r²SCAN predicts that SrPd2O6 [P-31m] has an elastic modulus C33 of 99.64 GPa, an elastic modulus C44 of 37.10 GPa, a ν (Hill average) of 0.346, a polycrystalline longitudinal sound velocity of 5.214 km s⁻¹, a transverse sound velocity v_t of the polycrystalline aggregate of 2.532 km s⁻¹ and a Debye temperature Θ_D from the average sound velocity of 352.5 K.

PBE0 gives B1 sodium bromide an elastic modulus C33 of 41.4 GPa, an elastic modulus C44 of 10.2 GPa and an elastic modulus C66 of 10.2 GPa. Measurements on it find a C44 of 10.17 GPa (single crystal, 240 K).

GGA-PBEsol predicts that trigonal Ti3VAl2N2 (titanium vanadium aluminum nitride) [#156] has an elastic modulus C33 of 321.5 GPa, an elastic modulus C44 of 139.8 GPa, a ν (Hill average) of 0.199, a polycrystalline longitudinal sound velocity of 8.642 km s⁻¹, a transverse sound velocity v_t of the polycrystalline aggregate of 5.300 km s⁻¹ and a Debye temperature Θ_D from the average sound velocity of 750.8 K.

rVV10 predicts that trigonal HfTiSe2Te2 [#156] has an elastic modulus C33 of 43.22 GPa, an elastic modulus C44 of 11.86 GPa and a ν (Hill average) of 0.245.

GGA-PBEsol predicts that SrCu4Sb4 [I4/m] has an elastic modulus C33 of 110.8 GPa, an elastic modulus C44 of 12.86 GPa, a ν (Hill average) of 0.363, a polycrystalline longitudinal sound velocity of 3.349 km s⁻¹, a transverse sound velocity v_t of the polycrystalline aggregate of 1.555 km s⁻¹ and a Debye temperature Θ_D from the average sound velocity of 187.6 K.

GGA-PBEsol predicts that hexagonal Zr3Ag2AuAl3 intermetallic [#189] has an elastic modulus C33 of 133.4 GPa, an elastic modulus C44 of 77.86 GPa, a ν (Hill average) of 0.337, a polycrystalline longitudinal sound velocity of 4.927 km s⁻¹, a transverse sound velocity v_t of the polycrystalline aggregate of 2.446 km s⁻¹ and a Debye temperature Θ_D from the average sound velocity of 310.4 K.

PBE0 predicts that orthorhombic antimony sulfide has an elastic modulus C33 of 31.5 GPa, an elastic modulus C44 of 25.1 GPa and an elastic modulus C66 of 4.6 GPa.

MS2 gives Ta2AlC MAX phase [#194] an elastic modulus C33 of 348 GPa, an elastic modulus C44 of 166 GPa and an elastic modulus C66 of 119 GPa.

GGA-PBEsol gives BeAg2SnS4 [I-42m] an elastic modulus C33 of 105.0 GPa, an elastic modulus C44 of 28.57 GPa, a ν (Hill average) of 0.356, a polycrystalline longitudinal sound velocity of 4.572 km s⁻¹, a transverse sound velocity v_t of the polycrystalline aggregate of 2.160 km s⁻¹ and a Debye temperature Θ_D from the average sound velocity of 264.4 K.

HSE06 predicts that tetragonal HfZr4Cu intermetallic [#123] has an elastic modulus C33 of 143.3 GPa, an elastic modulus C44 of 65.39 GPa, a ν (Hill average) of 0.290, a polycrystalline longitudinal sound velocity of 4.598 km s⁻¹, a transverse sound velocity v_t of the polycrystalline aggregate of 2.500 km s⁻¹ and a Debye temperature Θ_D from the average sound velocity of 299.4 K.

PBEsol+D3 gives Cd2MgS2Te [P3m1] an elastic modulus C33 of 82.40 GPa, an elastic modulus C44 of 10.31 GPa, a ν (Hill average) of 0.383, a polycrystalline longitudinal sound velocity of 3.980 km s⁻¹, a transverse sound velocity v_t of the polycrystalline aggregate of 1.732 km s⁻¹ and a Debye temperature Θ_D from the average sound velocity of 194.6 K.

revPBE gives AlB2-type VB2 [P6/mmm] an elastic modulus C33 of 469 GPa, an elastic modulus C44 of 216 GPa and an elastic modulus C66 of 274 GPa.

GGA-PBEsol predicts that hexagonal Zn2CoSn intermetallic [#194] has an elastic modulus C33 of 187.0 GPa, an elastic modulus C44 of 39.48 GPa, a ν (Hill average) of 0.357, a polycrystalline longitudinal sound velocity of 4.404 km s⁻¹, a transverse sound velocity v_t of the polycrystalline aggregate of 2.077 km s⁻¹ and a Debye temperature Θ_D from the average sound velocity of 280.1 K.

revPBE+D3 predicts that titanium aluminum carbide 312 MAX phase has an elastic modulus C33 of 335 GPa, an elastic modulus C44 of 143 GPa and an elastic modulus C66 of 153 GPa.

rev-vdW-DF2 gives rhombohedral Sb2S2Se [#166] an elastic modulus C33 of 43.87 GPa, an elastic modulus C44 of 29.04 GPa and a ν (Hill average) of 0.238.

revPBE predicts that zircon-type lutetium phosphate [#141] has an elastic modulus C33 of 347 GPa, an elastic modulus C44 of 71.8 GPa and an elastic modulus C66 of 22.7 GPa. When LuPO4 (I41/amd) is measured, the C33 is 382 GPa (Brillouin scattering), the C44 is 84.6 GPa (Brillouin scattering) and the C66 is 21.7 GPa (Brillouin scattering).

r²SCAN predicts that hcp scandium has an elastic modulus C33 of 96.84 GPa, an elastic modulus C44 of 24.47 GPa, a highest zone-center phonon frequency of the computed cell of 236.5 cm⁻¹, a ν (Hill average) of 0.284, a polycrystalline longitudinal sound velocity of 5.556 km s⁻¹ and a transverse sound velocity v_t of the polycrystalline aggregate of 3.052 km s⁻¹. Experimentally, Sc (P63/mmc) has a C33 of 107 GPa (hexagonal, single crystal, 298 K), a C44 of 27.5 GPa (single crystal, 300 K), a Poisson's ratio of 0.279 (hcp, α, 298 K), a longitudinal speed of sound of 5.57 km/s and a transverse speed of sound of 3.07 km/s.

r2SCAN+rVV10 gives NZP-type RbTi2(PO4)3 an elastic modulus C33 of 244 GPa, an elastic modulus C44 of 86.9 GPa and an elastic modulus C66 of 51.9 GPa.

GGA-PBEsol gives B3AlP2As2 [R3m] an elastic modulus C33 of 301.6 GPa, an elastic modulus C44 of 29.93 GPa, a ν (Hill average) of 0.293, an empirical-model Hv of 8.781 GPa, a polycrystalline longitudinal sound velocity of 7.096 km s⁻¹ and a transverse sound velocity v_t of the polycrystalline aggregate of 3.842 km s⁻¹.

rVV10 gives cubic lithium iodide an elastic modulus C33 of 38.3 GPa, an elastic modulus C44 of 15.1 GPa and an elastic modulus C66 of 15.1 GPa. Experimentally, it has a C44 of 13.5 GPa (rock salt, single crystal).

GGA-PBEsol gives tetragonal CsLiZnS2 (cesium lithium zinc sulfide) [#119] an elastic modulus C33 of 50.88 GPa, an elastic modulus C44 of 20.23 GPa, a ν (Hill average) of 0.224, a polycrystalline longitudinal sound velocity of 3.998 km s⁻¹, a transverse sound velocity v_t of the polycrystalline aggregate of 2.385 km s⁻¹ and a Debye temperature Θ_D from the average sound velocity of 279.4 K.

AM05 gives HoPO4 [I41/amd] an elastic modulus C33 of 374 GPa, an elastic modulus C44 of 75.6 GPa and an elastic modulus C66 of 19.6 GPa.

GGA-PBEsol gives ZnRuAs [P4/nmm] an elastic modulus C33 of 256.4 GPa, an elastic modulus C44 of 41.18 GPa, a direction-averaged Drude plasma frequency of 4.436 eV, a Drude ħω_p (ab-plane component) of 4.603 eV, a Drude ħω_p (c-axis component) of 4.082 eV and an orientationally averaged ρλ figure of merit of 13.67 10⁻¹⁶ Ω m².

GGA-PBEsol predicts that LaVN2 [P4/mmm] has an elastic modulus C33 of 242.0 GPa, an elastic modulus C44 of 114.3 GPa, a highest zone-center phonon frequency of the computed cell of 531.7 cm⁻¹, a ν (Hill average) of 0.220, a polycrystalline longitudinal sound velocity of 7.292 km s⁻¹ and a transverse sound velocity v_t of the polycrystalline aggregate of 4.370 km s⁻¹.